DFT results

Task: estimate the r2SCAN result for BaC$_{2}$O$_{6}$Rb$_{2}$ in R$\bar{3}$m.
Answer: ρ$_{calc}$ 3.75 g/cm³, decomposition energy ΔE$_{d}$ (compound minus competing phases) 25 meV per atom and cohesive energy (E$_{coh}$) 5.37 eV atom⁻¹

Q: What does EAM (force field) give for Cu$_{6}$Ta$_{7}$ in R$\bar{3}$m?
A: The atomic volume is 14.9 A^3/atom.

Task: estimate the r2SCAN result for Ba$_{3}$Cl$_{3}$F$_{6}$In in P6$_{3}$/m.
Answer: u$_{rms}$ of Ba along c at 298 K 0.095 angstrom, rms thermal displacement of Ba atoms normal to the c axis at 298 K 0.101 angstrom, u$_{rms}$ of In along c at 298 K 0.081 angstrom, rms thermal displacement of In atoms normal to the c axis at 298 K 0.097 angstrom, u$_{rms}$ of Cl along c at 298 K 0.107 angstrom and rms thermal displacement of Cl atoms normal to the c axis at 298 K 0.148 angstrom

Q: What does r2SCAN give for a C-for-As substitution adjacent to a B vacancy (CAs–VB) in cubic boron arsenide in F$\bar{4}$3m?
A: The binding energy of the complex (positive = bound) for (C$_\text{As}$-V$_\text{B}$)′ from C$_\text{As}$′ + V$_\text{B}^{×}$ is 0.40 eV, the binding energy of the complex (positive = bound) for (C$_\text{As}$-V$_\text{B}$)′′ from C$_\text{As}$′ + V$_\text{B}$′ is 0.06 eV and the binding energy of the complex (positive = bound) for (C$_\text{As}$-V$_\text{B}$)′′′ from C$_\text{As}$′ + V$_\text{B}$′′ is -0.36 eV.

Task: estimate the r2SCAN+rVV10 result for AsTeY in P4/nmm.
Answer: nearest-neighbour As–As distance 2.87 angstrom, minimum Y–As interatomic distance 3.06 angstrom and minimum Y–Te interatomic distance 3.07 angstrom

Task: estimate the HSE06 result for MnWO4 in P2/c.
Answer: E (HSE06) 132 GPa, G$_{HSE06}$ 49 GPa, bulk modulus calculated with the HSE06 hybrid functional 134 GPa and E/ρ 18.3 GPa cm³/g
As measured, MnWO4 (P2/c) has a bulk modulus of 131 GPa (single crystal, high-pressure single-crystal diffraction of Macavei and Schulz).

Q: What does r2SCAN+U give for KO$_{8}$PuS$_{2}$ in P$\bar{1}$?
A: The μ_0M_s is 0.37 T.

Task: estimate the r2SCAN+rVV10 result for Rb3ErSc2S6 in C2/m (remark: 4f levels left out).
Answer: E above hull 5 meV per atom and ρ$_{calc}$ 3.94 g/cm³